In experiments on CuBr (cubic, F-43m), the standard entropy is 96.1 J/(mol K) (298 K).
Task: estimate the PET-OMAD-S (machine-learned potential) result for CuBr (cuprous bromide) in P63mc, no. 186.
Answer: entropy (298.15 K) 91.06 J/(mol K)

When CaO (Fm-3m) is measured, the linear thermal expansion coefficient is 13 10⁻⁶/K (mean value up to 1200 C), the Grüneisen parameter is 1.27, the heat capacity is 42 J/(mol K) (298.15 K, evaluated compilation) and the standard entropy is 38.1 J/(mol K) (cubic, 298 K).
Q: What does PBE give for rock-salt calcia (CaO)?
A: The mean linear thermal expansivity at 300 K is 13.06 10⁻⁶/K, the thermodynamic Grüneisen parameter γ_th at 300 K is 1.652, the C_p at 300 K is 43.48 J/(mol K) and the entropy (298.15 K) is 41.88 J/(mol K).

Task: estimate the r2SCAN, harmonic result for NaAcPo2 in R-3m, no. 166 (element: Na).
Answer: upper-to-lower edge frequency ratio of the lowest phonon band gap (r2SCAN, 1 if no gap) 1, r2SCAN ZPE 14.2 meV per atom, entropy of lattice vibrations at 298 K at the r2SCAN level 209.2 J/(mol K), mean vibration frequency of sodium atoms with the r²SCAN meta-GGA 107 cm^-1, ⟨F⟩_Na (r²SCAN) 16 N/m and square root of the one-axis MSD of sodium atoms at 0 K calculated with the r²SCAN functional 0.085 Å

Task: estimate the PBEsol result for RuRh2Al3 in P-3m1.
Answer: mean linear thermal expansivity at 300 K 7.852 10⁻⁶/K, thermodynamic Grüneisen parameter γ_th at 300 K 1.824, C_p at 300 K 134.58 J/(mol K) and entropy (298.15 K) 144.78 J/(mol K)

In experiments on MgS (Fm-3m), the linear thermal expansion coefficient is 14.6 10⁻⁶/K (cubic), the heat capacity is 45.6 J/(mol K) (298.15 K, evaluated compilation) and the standard entropy is 50.33 J/(mol K) (298.15 K).
Task: estimate the PBEsol result for B1 magnesium sulphide (MgS).
Answer: mean linear thermal expansivity at 300 K 15.00 10⁻⁶/K, thermodynamic Grüneisen parameter γ_th at 300 K 1.653, C_p at 300 K 46.00 J/(mol K) and entropy (298.15 K) 50.32 J/(mol K)

Q: What does PBEsol, quasi-harmonic to first order, at constant pressure, with the electrons' part, if any give for BaBi2 in P21/m, no. 11?
A: The PBEsol specific heat at constant pressure at 300 K is 75.9 J/(mol K).

Task: estimate the PBEsol, harmonic result for Be2Al2S5 in C2, no. 5.
Answer: ZPE (PBEsol) 61.0 meV per atom, vibrational contribution to the entropy at T = 298 K from DFT-PBEsol 180.9 J/(mol K) and harmonic lattice specific heat at 298 K computed with the PBEsol functional 178.2 J/(mol K)

Task: estimate the a learned potential, harmonic, at constant volume, on a structure that the potential relaxed and DFT didn't result for ScGaAl2 in P4/mmm, no. 123.
Answer: harmonic heat capacity at 298 K by a learned potential 90.8 J/(mol K)

Q: What does a learned potential, harmonic, on a structure that the potential relaxed and DFT didn't give for Cs3GeI3Br2 in Amm2, no. 38?
A: The ω_upper/ω_lower of the lowest phonon gap (MLIP, 1 if none) is 1, the ZPE (MLIP) is 12.5 meV per atom and the vibrational contribution to the entropy at T = 298 K (ML potential) is 513.9 J/(mol K).

Task: estimate the PET-OMAD-S (machine-learned potential) result for CaMg3S4 in Pm-3m, no. 221.
Answer: mean linear thermal expansivity at 300 K 16.47 10⁻⁶/K, thermodynamic Grüneisen parameter γ_th at 300 K 1.811, C_p at 300 K 187.36 J/(mol K) and entropy (298.15 K) 219.52 J/(mol K)

Q: What does PBEsol give for GaBAs2 in P-4m2?
A: The lowest optical-branch frequency at the BZ center (negative for an imaginary mode) is 107.8 cm^-1, the mean linear thermal expansivity at 300 K is 5.572 10⁻⁶/K, the linear thermal expansivity normal to the c-axis at 300 K is 5.243 10⁻⁶/K, the linear thermal expansion coefficient parallel to the c axis at 300 K is 6.230 10⁻⁶/K, the thermodynamic Grüneisen parameter γ_th at 300 K is 0.820 and the C_p at 300 K is 84.36 J/(mol K).

Q: What does PBEsol give for Hf3TiNi4Sn4 in P-43m?
A: The mean linear thermal expansivity at 300 K is 8.093 10⁻⁶/K, the thermodynamic Grüneisen parameter γ_th at 300 K is 1.564, the C_p at 300 K is 284.5 J/(mol K) and the entropy (298.15 K) is 384.6 J/(mol K).

Task: estimate the PET-OMAD-S (machine-learned potential) result for AuAg2In in P-3m1, no. 164.
Answer: lowest optical-branch frequency at the BZ center (negative for an imaginary mode) 58.68 cm^-1, mean linear thermal expansivity at 300 K 21.54 10⁻⁶/K, linear thermal expansivity normal to the c-axis at 300 K 28.80 10⁻⁶/K, linear thermal expansion coefficient parallel to the c axis at 300 K 7.010 10⁻⁶/K, thermodynamic Grüneisen parameter γ_th at 300 K 2.982 and C_p at 300 K 103.20 J/(mol K)

Q: What does PBEsol, quasi-harmonic to first order, at constant pressure, with the electrons' part, if any give for Yb2Hg in Pnma, no. 62?
A: The PBEsol specific heat at constant pressure at 300 K is 79.5 J/(mol K).

Q: What does PET-OMAD-S (machine-learned potential) give for cubic copper diselenide (CuSe2)?
A: The lowest optical-branch frequency at the BZ center (negative for an imaginary mode) is 70.89 cm^-1, the mean linear thermal expansivity at 300 K is 12.47 10⁻⁶/K, the thermodynamic Grüneisen parameter γ_th at 300 K is 1.318, the C_p at 300 K is 73.23 J/(mol K) and the entropy (298.15 K) is 118.02 J/(mol K).

Task: estimate the PBEsol, quasi-harmonic to first order, at constant pressure, with the electrons' part, if any result for MgS2 in Pa-3, no. 205.
Answer: PBEsol specific heat at constant pressure at 300 K 66.6 J/(mol K)

Experimentally, W (Im-3m) has a linear thermal expansion coefficient of 4.5 10⁻⁶/K (bcc, wire), a Grüneisen parameter of 1.62 (bcc), a heat capacity of 24.71 J/(mol K) (bcc) and a standard entropy of 33.48 J/(mol K) (298 K).
Q: What does PET-OMAD-S (machine-learned potential) give for W in Im-3m?
A: The mean linear thermal expansivity at 300 K is 5.211 10⁻⁶/K, the thermodynamic Grüneisen parameter γ_th at 300 K is 1.831, the C_p at 300 K is 24.00 J/(mol K) and the entropy (298.15 K) is 33.84 J/(mol K).

Q: What does a learned potential, harmonic, on a structure that the potential relaxed and DFT didn't give for CsCdP in Cmcm, no. 63?
A: The ω_upper/ω_lower of the lowest phonon gap (MLIP, 1 if none) is 1.9, the ZPE (MLIP) is 22.7 meV per atom and the vibrational contribution to the entropy at T = 298 K (ML potential) is 141.6 J/(mol K).

Q: What does PBEsol give for AlB2-type YB2 in P6/mmm?
A: The entropy (298.15 K) is 46.17 J/(mol K).

In the lab, CuGaSe2 (I-42d) shows a linear thermal expansion coefficient of 13.1 10⁻⁶/K (in the basal plane, 295 K).
Q: What does PET-OMAD-S (machine-learned potential) give for chalcopyrite copper gallium selenide (CuGaSe2)?
A: The lowest optical-branch frequency at the BZ center (negative for an imaginary mode) is 60.40 cm^-1, the mean linear thermal expansivity at 300 K is 8.158 10⁻⁶/K, the thermodynamic Grüneisen parameter γ_th at 300 K is 0.895, the C_p at 300 K is 95.24 J/(mol K) and the entropy (298.15 K) is 147.56 J/(mol K).

Q: What does PBEsol, quasi-harmonic to first order, at constant pressure, with the electrons' part, if any give for Yb2InGe2 in P4/mbm, no. 127?
A: The PBEsol specific heat at constant pressure at 300 K is 128.5 J/(mol K).

Q: What does PET-OMAD-S (machine-learned potential) give for VW3 in Fm-3m, no. 225?
A: The mean linear thermal expansivity at 300 K is 5.273 10⁻⁶/K, the thermodynamic Grüneisen parameter γ_th at 300 K is 1.630, the C_p at 300 K is 94.08 J/(mol K) and the entropy (298.15 K) is 123.80 J/(mol K).

Experiment gives AlP (F-43m) a heat capacity of 42.2 J/(mol K) (300 K). Experiment gives AlP (zinc blende, F-43m) a linear thermal expansion coefficient of 4.5 10⁻⁶/K and a standard entropy of 47 J/(mol K) (298 K).
Task: estimate the PBEsol result for wurtzite AlP in P63mc.
Answer: mean linear thermal expansivity at 300 K 2.602 10⁻⁶/K, thermodynamic Grüneisen parameter γ_th at 300 K 0.405, C_p at 300 K 41.36 J/(mol K) and entropy (298.15 K) 42.96 J/(mol K)

Q: What does LDA give for MgZnTe2 in P-4m2, no. 115?
A: The mean linear thermal expansivity at 300 K is 5.532 10⁻⁶/K, the thermodynamic Grüneisen parameter γ_th at 300 K is 0.580, the C_p at 300 K is 95.00 J/(mol K) and the entropy (298.15 K) is 157.76 J/(mol K).